Computed values

Pd2PtSi in Fmmm / r²SCAN / convex hull distance ΔE_hull: 78 meV per atom / cohesive energy per atom: 5.17 eV/atom / electronic density of states at the Fermi level N(EF): 0.19 per eV per atom / γ_bare: 1.76 mJ/(mol K²) / volumetric mass density: 12.51 g/cc / E_form (SOC): -0.515 eV/atom
Ni3Cu2Ga2 in C2/m / r²SCAN / convex hull distance ΔE_hull: 69 meV per atom / cohesive energy per atom: 4.11 eV/atom / electronic density of states at the Fermi level N(EF): 0.49 per eV per atom / γ_bare: 8.05 mJ/(mol K²) / volumetric mass density: 8.99 g/cc
NdIr2 in Fd-3m / r²SCAN (remark: 4f levels left out) / convex hull distance ΔE_hull: 0.0 meV per atom / electronic density of states at the Fermi level N(EF): 0.40 per eV per atom / γ_bare: 2.82 mJ/(mol K²) / volumetric mass density: 15.7 g/cc / E_form (SOC): -0.795 eV/atom [lab value: formation enthalpy = -202.8 kJ/mol (powder, direct synthesis calorimetry)]
Sr2RuCuN in P4/mmm / r²SCAN / convex hull distance ΔE_hull: 127 meV per atom / cohesive energy per atom: 4.00 eV/atom / electronic density of states at the Fermi level N(EF): 0.36 per eV per atom / γ_bare: 4.20 mJ/(mol K²) / volumetric mass density: 5.42 g/cc
Sc2MgAu3 in P4/mmm / r²SCAN / convex hull distance ΔE_hull: 24 meV per atom / cohesive energy per atom: 4.12 eV/atom / electronic density of states at the Fermi level N(EF): 0.59 per eV per atom / γ_bare: 8.34 mJ/(mol K²) / volumetric mass density: 10.36 g/cc / E_form (SOC): -0.809 eV/atom
CoNi2Pt4Cu in P4mm / r²SCAN / convex hull distance ΔE_hull: 6 meV per atom / cohesive energy per atom: 5.23 eV/atom / electronic density of states at the Fermi level N(EF): 0.82 per eV per atom / γ_bare: 15.52 mJ/(mol K²) / volumetric mass density: 15.96 g/cc / E_form (SOC): -0.135 eV/atom
Y3Pd5 in Cmcm / r²SCAN / convex hull distance ΔE_hull: 0.0 meV per atom / cohesive energy per atom: 5.04 eV/atom / electronic density of states at the Fermi level N(EF): 0.35 per eV per atom / γ_bare: 6.64 mJ/(mol K²) / volumetric mass density: 8.44 g/cc
ScPt2Ga in I4/mmm / r²SCAN / convex hull distance ΔE_hull: 69 meV per atom / cohesive energy per atom: 5.60 eV/atom / electronic density of states at the Fermi level N(EF): 0.18 per eV per atom / γ_bare: 1.68 mJ/(mol K²) / volumetric mass density: 13.26 g/cc / E_form (SOC): -1.019 eV/atom
V2CoIr in P4/mmm / r²SCAN / convex hull distance ΔE_hull: 119 meV per atom / cohesive energy per atom: 5.61 eV/atom / electronic density of states at the Fermi level N(EF): 1.01 per eV per atom / γ_bare: 9.56 mJ/(mol K²) / volumetric mass density: 11.55 g/cc / E_form (SOC): -0.317 eV/atom
Rh2GaAl8 in C2/m / r²SCAN / convex hull distance ΔE_hull: 50 meV per atom / cohesive energy per atom: 4.32 eV/atom / electronic density of states at the Fermi level N(EF): 0.24 per eV per atom / γ_bare: 6.2 mJ/(mol K²) / volumetric mass density: 4.81 g/cc
HfTe2 (hafnium ditelluride) in R-3m / r²SCAN+rVV10 / convex hull distance ΔE_hull: 12 meV per atom / cohesive energy per atom: 4.87 eV/atom / electronic density of states at the Fermi level N(EF): 0.15 per eV per atom / γ_bare: 1.05 mJ/(mol K²) / volumetric mass density: 7.56 g/cc / E_form (SOC): -0.965 eV/atom
EuBN2 in R-3c / r²SCAN / convex hull distance ΔE_hull: 0.0 meV per atom / cohesive energy per atom: 5.76 eV/atom / electronic density of states at the Fermi level N(EF): 0.27 per eV per atom / γ_bare: 2.56 mJ/(mol K²) / volumetric mass density: 6.66 g/cc [lab value: density = 6.79 g/cm³ (trigonal, X-ray density)]